DFT results

r2SCAN+rVV10 with HSE06 band edges run on K3AlP2 in P-1, Mg on Al's site, site 2i at 0.35 0.22 0.57, in the growth that favours it most (remark: further charges may be stable) finished: charge-state -1 formation energy (EF at the VB maximum) = 1.09 eV
r2SCAN run on Ba2 Bi1 Cu1 O6 in I4/mmm, tetragonal finished: Ba 5p electron count per atom (filled states) = 5.9, EF-referenced center of mass of the occupied Ba 5p partial DOS = -10.62 eV, Bi 6s electron count per atom (filled states) = 1.0, EF-referenced center of mass of the occupied Bi 6s partial DOS = -9.23 eV, Bi 6p electron count per atom (filled states) = 1.1, EF-referenced center of mass of the occupied Bi 6p partial DOS = -4.47 eV
r2SCAN run on As2 Cs1 Cu1 Pt9 Si1 in Pmma, orthorhombic finished: magnetic moment per atom = 0.0 μ_B/atom
r2SCAN run on Al2 Ca1 in P6₃/mmc, hexagonal finished: lightness (L*) = 82, CIELAB a* (+ red, − green) = 3, yellowness (b*) = 3, C*ab = 4
r2SCAN run on Ga1 Ta2 V3 in R-3m, rhombohedral finished: interband part of Im ε(ω) at a photon energy of 3 eV = 18, interband part of Im ε(ω) at a photon energy of 5 eV = 12
HSE06 run on KScTe2 in P63/mmc, on the lattice of RbScTe2 finished: calculated direct gap Eg,dir = 2.236 eV
r2SCAN run on Bi1 Os1 Se1 in P2₁/c, monoclinic finished: calculated direct band gap = 0.97 eV, calculated band-gap energy (incl. SOC) = 0.62 eV
r2SCAN run on O4 Rb3 Ta1 in Pnma, orthorhombic finished: max. phonon frequency = 845 cm-1, average phonon frequency ⟨ω⟩ = 243 cm-1, Debye temperature θD from the average phonon frequency = 466 K, largest phonon band gap = 373 cm-1, vibrational zero-point energy = 45.1 meV atom⁻¹, gravimetric heat capacity at constant volume (298 K) = 0.339 J/(g K)
r2SCAN+rVV10 with HSE06 band edges run on β-Li₃Sb(110)/cubic CdTe(110) heterojunction finished: band offset VBM(film) − VBM(substrate) = 1.06 eV, band offset CBM(film) − CBM(substrate) = 0.796 eV
r2SCAN+rVV10 run on hexagonal WC(10-10)/tetragonal AgGaS₂(101) interface finished: smallest cross-interface atomic separation = 1.83 Å, interface dipole potential = 0.80 eV
r2SCAN+rVV10 run on CsRbGeBr4 in I4mm finished: average Cs Bader charge = 0.85 e, average Rb Bader charge = 0.87 e, average Ge Bader charge = 0.99 e, average Br Bader charge = -0.68 e
r2SCAN + spin-orbit coupling run on Ga2 Se4 Te1 in I4/m, tetragonal, negative charge carriers (e⁻) finished: maximum S²σ/τ at 300 K for abs(S) ≥ 100 μV/K = 18 ×10¹⁰ W/(m K² s)
r2SCAN run on monoclinic Li₂ZrF₆ in P2₁/c, monoclinic finished: B0 = 66 GPa
r2SCAN run on cubic CaZrF₆ in Fm-3m, cubic finished: lowest q = 0 optical phonon frequency ν_opt (minus sign if imaginary) = 18.75 cm-1, mean electronic dielectric constant ε∞ = 1.898, long-wavelength index of refraction (isotropic average) = 1.378, ne − no = 0.000
r2SCAN + spin-orbit coupling run on BaS3 in P-421m finished: intrinsic σ/τ at 900 K = 0.00018 ×10¹⁸ per Ω m s
r2SCANh run on Ga2GeSi2As2Se2 in P21 finished: E_form = -0.3 eV per atom
revTPSS run on B82-Zr2Al in P63/mmc finished: E_form = -0.4 eV per atom
r2SCAN run on As3 Cu1 Pd4 Y2 in P-4m2, tetragonal finished: bulk resistivity times mean free path along the axis where the product is largest = 29.9 ×10⁻¹⁶ Ω m²
r2SCAN+rVV10 run on ordered Hg₀.₅Cd₀.₅Cl₂ in C2/m, monoclinic finished: energy above hull (E_hull) = 16 meV atom⁻¹, crystal binding energy relative to isolated atoms = 2.34 eV per atom, density = 5.03 g/cc, formation enthalpy with spin-orbit coupling = -1.113 eV per atom
r2SCAN run on In7 Te10 in R32, rhombohedral finished: unit cell dimension a = 15.27 Å, lattice constant c = 19.21 Å, density = 5.343 g/cc, average nearest-neighbor distance = 2.790 Å, shortest bond length from Te to its first coordination sphere = 2.744 Å, first-shell Te bond distance (max.) = 2.872 Å [measured: a = 14.873, c = 18.91 Å (diffraction)]
PBEsol run on FeCo6Ga5 in Cmmm finished: N(E) within ~0.4 eV of EF = 0.582 states/eV per atom, degree of spin polarisation around EF = 5.98 %, Voigt–Reuss–Hill shear modulus = 69.25 GPa, aggregate Young's modulus Y (VRH) = 186.6 GPa, maximum local spin moment = 2.790 μB, Poisson's ratio νH in the Hill approximation = 0.347
MACE-MPA-0 (machine-learned potential) run on Ag1 Ba1 Se3 Y1 in Cmcm, orthorhombic finished: V/N = 28 Å^3/atom [measured: volume = 26.36 Å³/atom (diffraction)]
r2SCAN+rVV10 run on Cs2PdH2 in Pnnm finished: energy above hull (E_hull) = 26 meV atom⁻¹, crystal binding energy relative to isolated atoms = 2.43 eV per atom, density = 4.07 g/cc
r2SCAN run on Ge6 Ta1 V2 in C222, orthorhombic finished: V/N = 15 Å^3/atom